DFT results

Calculations on zinc-blende beryllium telluride with DD-RSH-CAM yield a calculated min. direct gap of 4.719 eV. Experimentally, BeTe (F-43m) has a smallest direct gap of 4.1 eV (zinc blende, 300 K, optical reflection).

With r2SCAN, we obtain for SrAuZn11 (space group C2/m, no. 12) a ΔH_f of -0.17 eV/atom.

With r2SCAN, we obtain for Sc2PtAuGe2 (space group P3m1) a phonon energy at 50% accumulation of the 77 K electrical resistivity of 9.2 meV.

Calculations on RbNaTe (space group P4/nmm, no. 129) with HSE06 yield a ΔH_f of -1.12 eV/atom.

With r²SCAN+rVV10, we obtain for BiN3S4Cl4 (space group P-1) a m*_DOS (electrons) of 8.7 m₀, an effective density of states in the conduction band at 300 K of 6.5e+20 per cm³, a CB1–CB2 separation of 0.33 eV, an effective mass (holes) of 7.8 m₀, a hole DOS mass m_dh of 8.1 m₀ and a hole effective density of states (Nv) at 300 K of 5.8e+20 per cm³.

With r2SCAN, we obtain for cubic triuranium silicide a cell volume per atom of 19.1 Å³/atom. In experiments on it, the volume is 20.52 Å³/atom (diffraction).

Calculations on Li2BaGeSe2S2 (space group C2) with r2SCAN yield an effective mass of electrons of 0.44 m₀.

Calculations on Bi2S2Se (space group R-3m, no. 166) (+1.6% strain along [1-100], no Poisson relaxation) with r²SCAN+D3(BJ) yield a lowest zone-centre optic mode frequency (negative when imaginary) of 40.60 1/cm.

Calculations on ScAg4In (space group P6/mmm, no. 191) with r2SCAN yield a free-carrier plasma energy without interband screening of 5.14 eV, a minimum unscreened plasma energy over polarizations of 4.21 eV, a lowest plasmon energy of 9.55 eV, a plasmonic FOM (−Re ε/Im ε) at 633 nm of 0.84, an absorptance averaged over the solar spectrum in the opaque limit of 33 % and a visible transmittance T_vis at a film thickness of 10 nm of 45 %.

Calculations on ScZn2Al (space group Cmcm, no. 63) with r2SCAN yield a Zn quadrupolar coupling magnitude of 9.92 MHz, a frequency of the uppermost Zn NQR line of 2.78 MHz, an electric field gradient (EFG) V_zz at aluminum nuclei of 2.20 ×10²¹ V/m², a (V_xx − V_yy)/V_zz at the Al site of 0.05, an Al quadrupolar coupling magnitude of 7.79 MHz and a frequency of the uppermost Al NQR line of 2.34 MHz.

With HSE06, we obtain for Co on C's site in 4H-SiC (space group P63mc) (site 2a at 0 0 0.19) an emission linewidth at 300 K for hole capture by the 0 charge state of 0.48 eV.

With r2SCAN, we obtain for Na3Ca2BiO6 (space group Fddd, no. 70) a Bi quadrupolar coupling magnitude of 28.8 MHz and a frequency of the uppermost Bi NQR line of 4.43 MHz.

Calculations on Li2MgTiSe4 (space group I-4, no. 82) with PBEsol yield a lowest zone-centre optic mode frequency (negative when imaginary) of 56.06 1/cm, a direction-averaged optical dielectric constant of 5.519, an isotropically averaged refractive index n(λ → ∞) of 2.349 and a linear birefringence (e-ray index minus o-ray index) of 0.044.

With HSE06, we obtain for Cr2ZrSe4 (space group C2/m, no. 12) a calculated E_g of 0.00 eV.

Calculations on green phase BaYb2CuO5 with PBEsol yield a calculated E_g of 0.00 eV.

With HSE06, we obtain for a slab model of the (100) surface of CaInN (thickness ≈ 11 Å, indices referred to the ordered cell) a calculated E_g of 0.00 eV.

With HSEsol, we obtain for Ca2ZrPt7P3 (space group I-4m2, no. 119) a cell volume per atom of 16.8 Å³/atom.

Calculations on ScMgAuIn (space group F-43m, no. 216) with r2SCAN yield a shear modulus of elasticity of 28.1 GPa, a modulus of elasticity of 75.7 GPa, a lateral contraction ratio ν of 0.35, a ρ_calc of 7.94 g/cm3, an inverse volume compressibility of 82.9 GPa and a universal anisotropy factor A_U of 4.3.

With r²SCAN+rVV10, we obtain for P63mc InN(11-20) on F-43m InP(100) a shortest interfacial contact distance of 1.77 Å.

Calculations on the (010) face of YGe3 (space group Cmcm, no. 63) (Y-terminated, with Ge beneath and, on the other side, terminated by 2 Ge, with 2 Ge beneath) with r2SCAN yield a γ_avg of 1.18 J m-2 and an isotropic part of the mean tensile surface stress of 0.4 N/m.

With r²SCAN+rVV10, we obtain for YAgTe2 (space group R-3m, no. 166) a ΔE(VB1–VB2) of 0.00 eV.

With HSE06 with r²SCAN's spin-orbit shift, we obtain for a bilayer with CH on top of WS2 a calculated band gap E_g of the bottom layer of 2.04 eV and a calculated band gap E_g of the top layer of 4.32 eV.

With r2SCAN, we obtain for GaCr2Ti2S8 (space group Imm2, no. 44) an electric field gradient (EFG) V_zz at gallium nuclei of -1.70 ×10²¹ V/m², a (V_xx − V_yy)/V_zz at the Ga site of 0.41, a Ga quadrupolar coupling magnitude of 7.05 MHz, a frequency of the uppermost Ga NQR line of 3.62 MHz, an electric field gradient (EFG) V_zz at chromium nuclei of -1.03 ×10²¹ V/m² and a (V_xx − V_yy)/V_zz at the Cr site of 0.02.

Calculations on ordered Zr0.25Ti0.75Ru (space group Pmmm, no. 47) with r2SCAN yield a Zr 4d orbital occupancy per atom of 3.0, a zirconium 4d band centre (filled states only, Fermi level at zero) of -3.17 eV, a Ti 3d orbital occupancy per atom of 2.7, a titanium 3d band centre (filled states only, Fermi level at zero) of -2.68 eV, a Ru 4d orbital occupancy per atom of 7.4 and a ruthenium 4d band centre (filled states only, Fermi level at zero) of -2.97 eV.

Calculations on TiO(CO3) (space group P212121) with r2SCAN yield a ρ_calc of 2.46 g/cm3, an energy above the lowest-energy combination of other phases of 53 meV per atom and a cohesive energy of 6.22 eV/atom.

Calculations on the orthorhombic BiTaO4(010)/monoclinic HfZrO4(10-2) [ferroelectric hafnia (210)] heterojunction with r²SCAN+rVV10 with HSE06 band edges yield a ΔE_v (film relative to the substrate) of 0.386 eV and a ΔE_c (film relative to the substrate) of -1.12 eV.

Calculations on CaYNb2O7 (space group Imma, no. 74) with r2SCAN yield an electric field gradient (EFG) V_zz at calcium nuclei of -6.96 ×10²¹ V/m², a (V_xx − V_yy)/V_zz at the Ca site of 0.18, a Ca quadrupolar coupling magnitude of 6.86 MHz, a frequency of the uppermost Ca NQR line of 1.47 MHz, an electric field gradient (EFG) V_zz at yttrium nuclei of -15.8 ×10²¹ V/m² and a (V_xx − V_yy)/V_zz at the Y site of 0.18.

Calculations on CuMg2GaS4 (space group I-42m, no. 121) with B3LYP yield a ΔH_f of -1.25 eV/atom.

With r2SCAN, we obtain for SrPt2SbAs (space group P4/nmm, no. 129) a reflectivity at 450 nm of 33 %, a reflectivity at 550 nm of 52 %, a reflectivity at 633 nm of 56 % and a reflectivity at 650 nm of 59 %.

With r2SCAN, we obtain for LaRhN (space group P42/mmc) a C11 of 311 GPa, a C12 of 113 GPa, a C13 of 74.9 GPa, a C33 of 183 GPa, a C44 of 33.1 GPa and a C66 of 22.1 GPa.

Calculations on a potassium vacancy in potassium triniobate (space group Cmcm, no. 63) with r²SCAN with HSE06 band edges (remark: further charges may be stable) yield a ZPL energy for electron capture by the 0 charge state of 3.19 eV, a reorganization energy for electron capture by the q = 0 defect of 1.19 eV, a mean phonon energy ħω for electron capture at q = 0 of 59 meV, a lower limit on the Huang–Rhys factor for electron capture by a center of charge 0 of 20.3, a classical nonradiative multiphonon (NMP) barrier for electron capture in charge state 0 of 0.84 eV and a luminescence band maximum for radiative capture of an electron by the defect with charge 0 of 2.00 eV.

With PET-OMAD-S (machine-learned potential), we obtain for ordered Hg0.125Zn0.875S0.75Se0.25 (space group P3m1, no. 156) a lowest zone-centre optic mode frequency (negative when imaginary) of 23.22 1/cm, a direction-averaged lattice contribution to the thermal conductivity at 300 K of 4.585 W m-1 K-1, a κ_L perpendicular to c at 300 K of 5.803 W m-1 K-1, a lattice contribution to the c-axis thermal conductivity at 300 K of 2.150 W m-1 K-1 and a directionally averaged lattice thermal conductivity at 300 K without isotope scattering of 4.780 W m-1 K-1.